First-principles data

Crystal  Symmetry  System  observed  Method  Remark  Formation energy [eV/atom]
Si64F  P-43m  -  -  r²SCAN  -  -0.02
pseudocubic Si3P4  P-43m  -  -  GGA-PBEsol  -  -0.13
SiTeS  C2/m  -  -  HSE06  -  -0.42
BaRu4As12  Im-3  -  -  r²SCAN  -  -0.49
calcium lead telluride Ca3PbTe4  Pmmm  -  -  r2SCAN+rVV10  -  -1.55
Cs2GaH4F  P4/mmm  -  -  SevenNet-0 (machine-learned potential)  -  -0.69
WPtGa4 intermetallic  F222  -  -  r²SCAN  -  -0.22
V2CAs MAX phase  -  -  -  r2SCAN+D3  -  -0.65
Ca2H2(CN2)  P-3m1  -  -  r²SCAN  -  -0.85
SrAg4Sn intermetallic  F-43m  -  -  r²SCAN  -  -0.23
TlZnSbCl6  P312  -  -  r2SCAN+rVV10  -  -1.18
Sc2GeTe4  C2/m  -  -  r2SCAN+rVV10  -  -1.00
Ca4Pt2Zn3  C2/m  -  -  r²SCAN  -  -0.61
copper manganese oxide Cu3MnO4  P-43m  -  -  r2SCAN+U  -  -0.90
HfMoSe2Te2  P3m1  -  -  r²SCAN  doubtful: it includes the strain energy of another functional's geometry  -0.71
sodium manganese tin sulfide Na2MnSnS4  I-4  -  -  r²SCAN  -  -1.04
Ga2Al2As3Sb  R3m  -  -  LDA  -  -0.34
ytterbium telluride YbTe  Fm-3m  -  -  HSEsol  -  -1.82
H-phase Ti2CS  -  -  -  optB86b-vdW  -  -1.39
C15 ScCo2  -  -  formation enthalpy = -97.49 kJ/mol (powder, direct synthesis calorimetry)  r2SCAN+rVV10  -  -0.27
Ni2SnPb7 intermetallic  C2  -  -  r²SCAN  -  0.09
La3Ni intermetallic  Pnma  -  formation enthalpy = -52.1 kJ/mol  PBE0  -  -0.19
As0.75Bi1.25S3  Pnma  random-alloy phase  -  r2SCAN+rVV10  -  -0.33
Rb7ZrP4  Pmn21  -  -  r2SCAN+rVV10  -  -0.56
lithium cobalt palladium oxide LiCoPdO4  Imma  -  -  r2SCAN+U  -  -1.27
WInOBr4  C2/m  -  -  rev-vdW-DF2  -  -1.12
ScPtCuIn intermetallic  F-43m  -  -  LDA  -  -0.68
barium copper plutonium nitride BaCuPu2N4  Cmcm  -  -  r²SCAN  -  -1.07
strontium lutetium copper sulfide SrLuCuS3  Cmcm  -  -  r2SCAN+rVV10  -  -1.95
tantalum titanium carbide TaTiC  Pmmn  -  -  LDA  doubtful: it includes the strain energy of another functional's geometry  -0.59
Na2ZnSn2S6  Fdd2  -  -  revPBE  -  -0.69
C12H8FeN10  C2/m  -  -  r2SCAN+rVV10  -  0.16